[r2SCAN meta-GGA] CsHg2AlTe4 (P3121), (0001) surface: surface IP = 4.4 eV
[r2SCAN meta-GGA] monoclinic AlCsK2O3 (C2/m, monoclinic), (11-1) face: surface IP = 2.3 eV
[HSE06 hybrid DFT] spinel Sn3N4 (Fd-3m), (211) surface, ending in half a plane of Sn2N4 over N, from the bulk band edges: surface IP = 6.8 eV; vs measured: Sn3N4 (Fd-3m): surface ionisation energy = 5.9 eV (film)
[DFT-LDA] NiAs-type MgTe (P63/mmc), (11-20) surface, 10.5 Å film: surface IP = 5.5 eV
[HSE06 hybrid DFT] orthorhombic O4SiV2 (Pnma, orthorhombic), (100) face, outermost layer V, subsurface 2 O, from the bulk band edges: surface IP = 3.5 eV
[HSE06 hybrid DFT] monoclinic barium trimolybdate (P2_1/c, monoclinic), (001) face, outermost layer O, subsurface O and Ba, from the bulk band edges: surface IP = 7.8 eV
[r2SCAN+rVV10] rhombohedral Bi2Pb3Se4Te2 (R-3m, rhombohedral), (0001) face: surface IP = 5.5 eV
[HSE06 hybrid DFT] brownmillerite-type dicalcium aluminate, (110) face, outermost layer a half-occupied layer of Al, subsurface CaO, from the bulk band edges: surface IP = 4.8 eV
[r2SCAN meta-GGA] CaC2 (I4/mmm), (001) surface, ending in C over Ca, from the bulk band edges: surface IP = 6.2 eV
[HSE06 hybrid DFT] monoclinic FMoO4Tb (P2_1/c, monoclinic), (010) face, outermost layer O, subsurface O, from the bulk band edges (remark: 4f levels left out): surface IP = 9.9 eV
[HSE06 hybrid DFT] triclinic C34H18O20Sr5 (P-1, triclinic), (001) face, outermost layer 2 H, subsurface a half-occupied layer of H, 2 C and 2 C, from the bulk band edges: surface IP = 6.2 eV
[HSE06 hybrid DFT] Cs2PdI2Br4 (I4/mmm), (101) surface, ending in Cs over 2 Br, from the bulk band edges: surface IP = 5.8 eV
[r2SCAN+rVV10] monoclinic C9H7AgBF4N7 (P2_1/m, monoclinic), (101) face, outermost layer 2 F, subsurface F, B, 4 H and 4 C, from the bulk band edges: surface IP = 6.0 eV
[HSE06 hybrid DFT] orthorhombic In2STe (Pmn2_1, orthorhombic), (110) face, slab thickness = 6.3 Å: surface IP = 5.5 eV
[r2SCAN+rVV10] elpasolite cesium silver bismuth bromide, (110) face, outermost layer a half-occupied layer of Br, subsurface Cs2AgBiBr2, from the bulk band edges: surface IP = 5.8 eV; vs measured: Cs2AgBiBr6 (cubic double perovskite (elpasolite), Fm-3m): surface ionisation energy = 6.22 eV (film, ultraviolet photoelectron spectroscopy)
[HSE06 hybrid DFT] tetragonal O8TiZr3 (I-42m, tetragonal), (112) face, outermost layer O, subsurface O and 2 O, from the bulk band edges: surface IP = 7.9 eV
[r2SCAN meta-GGA] monoclinic zinc azide (C2, monoclinic), (100) face, outermost layer N, subsurface N, N and Zn, from the bulk band edges: surface IP = 8.2 eV
[HSE06 hybrid DFT] monoclinic In3Sc2Se6Y (C2/m, monoclinic), (10-1) face, outermost layer 2 Se, subsurface Se, from the bulk band edges: surface IP = 3.6 eV
[r2SCAN meta-GGA] CsNbB2O6 (Pmn21), (010) surface, ending in O over Cs and Nb, from the bulk band edges: surface IP = 6.1 eV
[r2SCAN meta-GGA] trigonal BaCaCr2O8 (P-3m1, trigonal), (10-12) face, outermost layer O, subsurface CrO3, from the bulk band edges: surface IP = 7.6 eV
[r2SCAN meta-GGA] Ba3Si2Te6 (R-3c), (01-12) surface: surface IP = 4.6 eV
[r2SCAN meta-GGA] monoclinic BaO2Sn (P2_1/c, monoclinic), (001) face, outermost layer O, subsurface Ba2Sn2O2, from the bulk band edges: surface IP = 3.4 eV
[HSE06 hybrid DFT] monoclinic Cs3NaPt2(CN)8·3H2O (C2/c, monoclinic), (11-1) face, outermost layer N, subsurface N and C, from the bulk band edges: surface IP = 6.3 eV
[HSE06 hybrid DFT] rhombohedral Mg3MoO6 (R3, rhombohedral), (11-20) face, outermost layer O, subsurface 2 O, from the bulk band edges: surface IP = 8.7 eV
[r2SCAN meta-GGA] cubic cobalt(II) oxide (Fm-3m, cubic), (100) face: surface IP = 3.9 eV
[r2SCAN meta-GGA] Na2PdF4 (P21/c), (100) surface, ending in Na over 2 F, from the bulk band edges: surface IP = 5.0 eV
[r2SCAN meta-GGA] tetragonal O6Sn2Ti (P4_2/mnm, tetragonal), (100) face, outermost layer 3 O, subsurface TiSn2, from the bulk band edges: surface IP = 8.1 eV
[r2SCAN meta-GGA] orthorhombic Cu2S2Se2SiZn (Fmm2, orthorhombic), (111) face, outermost layer a half-occupied layer of Zn, subsurface Se, from the bulk band edges: surface IP = 4.7 eV
[r2SCAN meta-GGA] rhombohedral Ba2FN (R-3m, rhombohedral), (10-14) face, outermost layer Ba, subsurface NF, from the bulk band edges: surface IP = 2.1 eV
[r2SCAN+U] orthorhombic CaFe4O6 (Cmcm, orthorhombic), (001) face, outermost layer a half-occupied layer of O, subsurface Fe, from the bulk band edges: surface IP = 4.6 eV
[r2SCAN meta-GGA] tetragonal Li2O15P2U3 (I4_1/amd, tetragonal), (103) face, outermost layer O, subsurface Li, UO3 (out of U2O5), O, P, O, UO2 (out of U2O5), O, OP and UO4, from the bulk band edges: surface IP = 6.2 eV
[HSE06 hybrid DFT] La11Mn3C18 (R-3), (01-12) surface, ending in LaC (out of La2C3) over LaC, C, LaC2 (out of La2C3) and C, from the bulk band edges: surface IP = 2.8 eV